Tl2O3 (D5_3 (bixbyite type), Ia-3, 80 atoms per cell, diffraction) was studied experimentally, and its unit-cell volume equals 1190 Å³. As measured, H3C2ClO (P21, 42 atoms per cell, 123 K, diffraction) is found to have a unit-cell volume of 500 Å³. Mn5Si3 (Mn5Si3 type, P63/mcm, 16 atoms per cell) was studied experimentally, and its unit-cell volume equals 199 Å³. As measured, Ba2VN3 (Cmce, 48 atoms per cell, powder X-ray diffraction) is found to have a unit-cell volume of 868 Å³. CoTa2O6 (P42/mnm, Z = 2, powder X-ray diffraction at room temperature) was studied experimentally, and its unit-cell volume equals 206 Å³. CaB2Ir2 (Fddd, Z = 8, diffraction) was studied experimentally, and its unit-cell volume equals 584 Å³. As measured, Mg3Hg (R32, hexagonal axes, Z = 18, diffraction) is found to have a unit-cell volume of 1560 Å³. As measured, Yb3Al5O12 (Ia-3d, 160 atoms per cell, 293 K, diffraction) is found to have a unit-cell volume of 1690 Å³. As measured, Be2C (fluorite type, Fm-3m, Z = 4) is found to have a unit-cell volume of 82 Å³. BaNiO3 (2H hexagonal perovskite, P63/mmc, Z = 2, powder, 300 K, XRD) was studied experimentally, and its unit-cell volume equals 132 Å³. Si2H6S (Pbcn, 72 atoms per cell, diffraction) was studied experimentally, and its unit-cell volume equals 1040 Å³. As measured, OsOF5 (Pnma, 28 atoms per cell, diffraction) is found to have a unit-cell volume of 415 Å³.